1. FeCo₂Zn (P4/mmm, No. 123): GGA-PBE (remark: without LO-TO splitting) highest Γ-point phonon frequency 273 1/cm
2. cementite-type Cr₃C: r²SCAN mean atomic volume 9.7 Å³/atom
3. BAlSb₂ (R3m, No. 160): DFT-LDA mean atomic volume 22.8 Å³/atom
4. TiWTaAl (F-43m), on the lattice of TiWMoAl: AM05 lowest optical phonon frequency at Γ (imaginary shown as negative) 152.8 1/cm
5. niobium oxyphosphate (Imm2, No. 44): r²SCAN ρ_calc 4.03 g/cm3, decomposition energy (negative if stable) 21 meV atom⁻¹, cohesive energy 6.10 eV/atom
6. RuAl₂ (I4/mmm, No. 139), (001) biaxial strain, ε = +1%: GGA-PBE lowest optical phonon frequency at Γ (imaginary shown as negative) 241.8 1/cm
7. Heusler MnCoGa2 (Fm-3m): r²SCAN G 28 GPa, Young's modulus 80 GPa
8. Heusler ScCu₂In: LDA (VWN) average DOS within approximately ±0.2 eV of the Fermi level 0.368 states/eV per atom, mean magnitude of the group velocity on the Fermi surface 5.966 10⁵ m/s
9. pseudowollastonite-type barium germanate: r²SCAN electron effective mass 0.47 m₀
10. antifluorite lithium selenide (Fm3̄m, No. 225): GGA-PBEsol lowest optical phonon frequency at Γ (imaginary shown as negative) 288.9 1/cm, direction-averaged lattice contribution to the thermal conductivity at 300 K 11.28 W m-1 K-1, directionally averaged lattice thermal conductivity at 300 K without isotope scattering 12.38 W m-1 K-1
11. Ca₃MgCd₄Zn₂ (P4/mbm, No. 127), wavelength: 633, thickness: 10: PBEsol, from the optical spectrum Drude plasma frequency 4.12 eV
12. ZrVF₆ (Fm3̄m, No. 225): GGA-PBE net magnetic moment μ 0.00 μB per atom
13. Rb₂Sr₂PbTe (P4mm, No. 99): r²SCAN ρ_calc 3.89 g/cm3, decomposition energy (negative if stable) 88 meV atom⁻¹, cohesive energy 2.57 eV/atom
14. LiMnH₂F₆ (P1, No. 1): r2SCAN+rVV10 net magnetic moment μ 0.00 μB per atom
15. Sc₄InN₅ (Immm, No. 71), (010) facet, film 9.0 angstroms in thickness: r2SCAN+rVV10 surface electron affinity 2.95 eV
16. UNiP (P6₃/mmc, No. 194): r²SCAN net magnetic moment μ 0.00 μB per atom
17. monoclinic Cu₂SiS₃: r2SCAN+rVV10 net magnetic moment μ 0.00 μB per atom
18. indium oxybromide (Pmmn, No. 59): r2SCAN+rVV10 frequency of the lowest-lying optical mode 50 1/cm, highest Γ-point phonon frequency including LO–TO splitting 631 1/cm, total hyperbolic bandwidth 304 1/cm
19. Cu3Au-type Ni₃In: GGA-PBEsol net magnetic moment μ 0.17 μB per atom
20. anatase TiO2 (I41/amd): GW (G₀W₀@r2SCAN) calculated band gap Eg 3.73 eV; vs expt.: band gap 3.2 eV (anatase, bulk)
21. Cs₂CuScBr₆ (Fm3̄m, No. 225): r2SCAN, of the electrons alone real part of the refractive index 2.029, birefringence 0.000
22. SiGe₅N₈ (I4̄, No. 82): r2SCAN+D3(BJ) (remark: doubtful: it includes the strain energy of another functional's geometry) ΔH_mix relative to Si₃N₄ (I4̄3d) and Ge₃N₄ (I4̄3d) 3.548 meV atom⁻¹
23. NaBaIrH₆ (F4̄3m, No. 216): G₀W₀@r2SCAN lowest direct r2SCAN+G0W0 bandgap 5.27 eV, minimum direct gap minus fundamental gap from G0W0 on top of r2SCAN 0.04 eV
24. zinc-blende cadmium sulfide (F4̄3m, No. 216), uniaxial strain ∥ [111]: +2.4%: GGA-PBEsol (remark: without LO-TO splitting) highest Γ-point phonon frequency 230 1/cm; vs expt.: CdS (F-43m): highest zone-centre phonon 246 cm⁻¹ (film, 4.1 nm, 100 K, in situ resonant Raman)